First-principles data

Calculations on AlTaO4 (P2/c) (temperature: 300) with r2SCAN yield a lattice thermal conductivity along c at 300 K by the Boltzmann equation in r2SCAN of 13.51 W/(m K). Experiment gives AlTaO4 (C2/m) a thermal conductivity of 3.9 W/(m K) (polycrystal, 94.5% dense, 298 K, laser flash with DSC heat capacity).
With r2SCAN, we obtain for VPt8Ga2 (C2/m) a sizes of spin moments (with spin-orbit coupling, V) of 1.24 μB.
With HSE06, we obtain for TiNb2Ru3 (P4/mmm) a calculated band gap of 0.0 eV.
Calculations on PbCdS2 (R-3m) with r2SCAN yield an energy above hull of 56 meV/atom, a cohesive energy of 3.13 eV/atom, a density of 6.84 g/cm³ and a formation energy with spin-orbit coupling of -0.619 eV/atom.
Calculations on Mg2Cu4Au3 (C2/m) with r2SCAN yield a field gradient Vzz (Mg) of 0.68 ×10²¹ V/m², a field gradient's asymmetry (Mg) of 0.11, a quadrupole coupling size (Mg) of 3.28 MHz and a highest NQR line (Mg) of 0.982 MHz.
With r2SCAN+rVV10, we obtain for SrInSnH (P3m1) a mean electron effective mass of 0.23 m_e.
With r2SCAN, we obtain for Ca2Pd4AlSi3 (P-4m2) a permittivity at 633 nm (ε1) of -11 and a permittivity at 633 nm (ε2) of 11.
With HSE06, we obtain for iron(III) hydrogen pyrophosphate (P21/c) a calculated band gap of 4.1 eV.
Calculations on CsHgF5 (Imma) with r2SCAN yield a nearest neighbours (Hg–F) of 1.94 Å and a nearest neighbours (Cs–F) of 2.96 Å.
With r2SCAN, we obtain for Y2MoO6 (P2/c) (nonmagnetic calculation) a volume of 12 Å³/atom. In experiments on Y2MoO6 (C2/c), the volume is 12.70 Å³/atom (diffraction).
With HSE06+BSE, we obtain for Ca2LaTaO6 (C2/m) (+3.38% shear strain between [100] and [010]) (remark: doubtful) a binding energy of the lowest direct exciton of 0.590 eV and a refractive index at 589 nm with excitons of 2.173.
Calculations on Sr4Sb2O (I4mm) (+2.4% biaxial strain in the (001) plane, other dimensions held) with HSE06 yield a calculated band gap of 1.6 eV.
Calculations on Zr12AgZn3 (P4/mmm) with r2SCAN yield a colour CIELAB (L*) of 83, a colour CIELAB (a*) of 0.00, a colour CIELAB (b*) of 7 and a colour CIELAB (C*) of 7.
With r2SCAN, we obtain for the (110) surface of BaSr2Zn (P4/mmm) (11.2 Å film) a work function of 2.5 eV.
Calculations on MnAu3In (P21/m) with r2SCAN yield a states at the Fermi level per eV per atom of its element (Mn 3d) of 0.26, a states at the Fermi level per eV per atom of its element (Au 5d) of 0.059, a states at the Fermi level per eV per atom of its element (In 5s) of 0.070 and a states at the Fermi level per eV per atom of its element (In 5p) of 0.34.
With r2SCAN+rVV10, we obtain for the (110) surface of KNbMoO6 (P41) a surface ionization energy of 6.9 eV.
With r2SCAN+rVV10 shifted to the HSE06 gap, we obtain for KPbBr3 (Cmcm) an onset of direct absorption at 1 per μm of 3.78 eV, a calculated onset above band gap of 0.17 eV, an onset of direct absorption at 10 per μm of 4.16 eV, a direct absorption at 589 nm of 0.00 per μm and an efficiency of an ideal solar cell 0.5 μm thick by direct absorption of 0.3 %.
Calculations on Ti2Nb4In3C3 (C2/c) with r2SCAN yield a field gradient Vzz (Ti) of 1.74 ×10²¹ V/m², a field gradient's asymmetry (Ti) of 0.20, a quadrupole coupling size (Ti) of 10.4 MHz and a highest NQR line (Ti) of 2.21 MHz.
Calculations on Ca2Ni3Zn (P63/mmc) with r2SCAN yield an interband ε2 (3 eV) of 10 and an interband ε2 (5 eV) of 4.7.
Calculations on Cu2HgIn2S5 (Cm) with r2SCAN with spin–orbit coupling (remark: The undoped crystal's own electrons and holes change the coefficient by 10 μV/K or more up to 10¹⁹ per cm³ at 300 K, up to 10²⁰ at 600 K and up to 10²⁰ at 900 K, and the second set's often at heavier doping and lower temperature too. Those values, of which some even have their sign reversed, hang on the gap, and on giving electrons and holes the same relaxation time. r2SCAN can close a real gap) yield a undoped Seebeck coefficient (third, 300 K) of -117 μV/K, a undoped Seebeck coefficient (third, 600 K) of -127 μV/K and a undoped Seebeck coefficient (third, 900 K) of -126 μV/K.
Calculations on CuPdAs (P4/nmm) (on the lattice of RhPdAs) with r2SCAN yield a density of states within about 0.2 eV of the Fermi level of 0.473 states/eV per atom, a Drude plasma energy (mean over directions) of 6.678 eV, a Drude plasma energy (in the basal plane) of 7.071 eV, a Drude plasma energy (along c) of 5.812 eV, a resistivity times mean free path, ρλ (mean over directions) of 8.632 10⁻¹⁶ Ω m² and a resistivity times mean free path, ρλ (in the basal plane) of 7.736 10⁻¹⁶ Ω m².
With LDA, we obtain for Sc3CoAl3Si2 (P-62m) a volume of 16 Å³/atom.
With HSE06, we obtain for ordered Rb0.5Na0.5FeBr4 (C2/m) a sizes of the largest moments within atomic spheres (Fe) of 3.93 μB and a sizes of the largest moments within atomic spheres (Br) of 0.14 μB.
Calculations on SrPtAuBi2 (P21/m) with r2SCAN+rVV10 yield an absorption of a small sphere in water (400 to 700 nm) of 18 μm²/μm³ and an absorption of a small sphere in water (700 to 1350 nm) of 7.3 μm²/μm³.
With r2SCAN+rVV10 and HSE06, we obtain for C6H26As2Mn3N8S6 (P-1) a strongest infrared line of 3340 cm-1, a strongest infrared line's intensity of 3146 km/mol, a total infrared intensity of 14213 km/mol and a highest polar longitudinal frequency of 3458 cm-1.
Calculations on W2MoPd (P4/mmm) with r2SCAN yield a volume of 16 Å³/atom.
Calculations on CuClI (P-1) with PBEsol+D3(BJ) yield a density of states within about 0.2 eV of the Fermi level of 0.565 states/eV per atom.
With r2SCAN, we obtain for Cu2MgIn2S5 (Cm) a highest polar longitudinal frequency of 397 cm-1.
With PBE0, we obtain for a defect pair of a substitutional N impurity at the O site and a La vacancy in A-type lanthanum oxide (remark: the host may rearrange around N_O–v_La(0)) a transition level above valence band (+1/0) of 2.87 eV and a transition level above valence band (0/-3) of 3.10 eV.
Calculations on a two-dimensional structure of YHSe2 with LDA yield an electron affinity of 4.5 eV.
Calculations on LuZrMnB6 (Pmma) with r2SCAN yield a density of 7.43 g/cm³, an energy above competing phases of 44 meV/atom, a cohesive energy of 6.37 eV/atom and a states at Fermi level of 0.10 per eV per atom.
With r2SCAN, we obtain for ordered ScIn0.5Al0.5 (I4/mmm) a field gradient Vzz (Sc) of 0.76 ×10²¹ V/m², a field gradient's asymmetry (Sc) of 0.00, a quadrupole coupling size (Sc) of 4.02 MHz, a highest NQR line (Sc) of 0.861 MHz, a field gradient Vzz (In) of -11.3 ×10²¹ V/m² and a field gradient's asymmetry (In) of 0.00.